P6/mmm TaB$_{2}$(0001) on top of P6/mmm NbB$_{2}$(0001), lattice match 3 by r²SCAN+rVV10 -> interface separation energy 6.52 J/m^2, d$_{min}$ (film–substrate) 2.42 Å, work function of TaB$_{2}$ minus that of NbB$_{2}$ -1.52 eV
Y$_{4}$Zr$_{3}$O$_{12}$ (P$\bar{1}$, no. 2), hole-type charge carriers by r²SCAN with spin–orbit coupling -> Seebeck coefficient S at T = 900 K and doping concentration 1e+18 cm⁻³ 847 uV/K, Seebeck coefficient S at T = 900 K and doping concentration 1e+19 cm⁻³ 649 uV/K, Seebeck coefficient S at T = 900 K and doping concentration 1e+20 cm⁻³ 451 uV/K, Seebeck coefficient S at T = 900 K and doping concentration 1e+21 cm⁻³ 255 uV/K
Cs$_{2}$InH$_{5}$ (P4/mmm, no. 123), +2% strain applied along the [110] axis by DFT-r2SCAN -> theoretical bandgap energy 2.00 eV
LaPdSb3 (Pbcm) by r²SCAN+rVV10 -> minimum palladium–antimony bond distance d$_{min}$ 2.68 Å, closest Sb–Sb contact distance 3.01 Å, minimum lanthanum–antimony bond distance d$_{min}$ 3.29 Å
Bi$_{4}$TeS$_{5}$ (Pmn2$_{1}$, no. 31) by r²SCAN+rVV10 -> density 6.91 g/cm³, signed distance to the hull of all other phases (positive above) 28 meV atom⁻¹, atomisation energy per atom 3.20 eV per atom
SrGa2H2 (P-3m1) by DFT-r2SCAN -> V/N 15.7 Å3/atom; vs measured: volume 15.71 Å³/atom (diffraction)
D8m Cr$_{5}$Si$_{3}$(110) by DFT-r2SCAN -> surface energy σ 1.75 J/m^2
Tl$_{3}$Mn$_{2}$CrTe$_{6}$ (C2/m, no. 12) by r²SCAN+rVV10 -> μ_0M_s 0.39 T, spin polarization at the Fermi level 83 %
Ba$_{4}$AsSe$_{2}$I (P2/m, no. 10) by r²SCAN+rVV10 shifted to the HSE06 gap -> theoretical absorption edge offset above E$_{g}$ 0.27 eV, photon energy at which the direct absorption coefficient reaches 10 μm⁻¹ 2.43 eV, absorption coefficient at 589 nm from direct transitions 8.0 per μm, photovoltaic efficiency limit of a 0.5 μm film from direct optical transitions 25.2 %
Lu2WO6 (C2/c) by DFT-r2SCAN -> EFG V$_{zz}$ (W) 29.4 ×10²¹ V/m², electric field gradient asymmetry η at the tungsten nucleus 0.64
C$_{20}$H$_{34}$N$_{4}$O$_{8}$Pd (P$\bar{1}$, no. 2) by r²SCAN+rVV10 -> theoretical bandgap energy 2.50 eV
MnAu$_{2}$Ag$_{6}$ (P$\bar{1}$, no. 2), uniaxial [100] strain of +2%, laterally clamped by HISS -> electronic DOS in a window of about ±0.2 eV centered on the Fermi energy 0.241 states/eV per atom, spin polarization around the Fermi energy -5.73 %, maximum spin magnetic moment on a single atom 4.652 μB
LaFeIn$_{2}$ (Cmcm, no. 63) by DFT-r2SCAN -> electronic density of states at the Fermi level N(E$_{F}$) 0.48 per eV per atom
LuOBr (R$\bar{3}$m, no. 166) by r²SCAN+rVV10 -> n(Br 4p) per atom summed over filled states 5.3, Br 4p-band center vs. VBM (occupied states) -1.54 eV
VFe$_{4}$AlSi$_{2}$(10$\bar{1}$1) (R$\bar{3}$m, no. 166), terminated by half a plane of Al over Fe by DFT-r2SCAN -> WF 4.27 eV
La6MgGe2Se14 (P3) by r²SCAN+rVV10 shifted to the HSE06 gap -> n(0) 2.70, ε$_{∞}$ 7.31, n(589 nm) 2.95, long-wavelength Δn 0.013, optical birefringence at 589 nm 0.024, photon energy at which the direct absorption coefficient reaches 1 μm⁻¹ 2.68 eV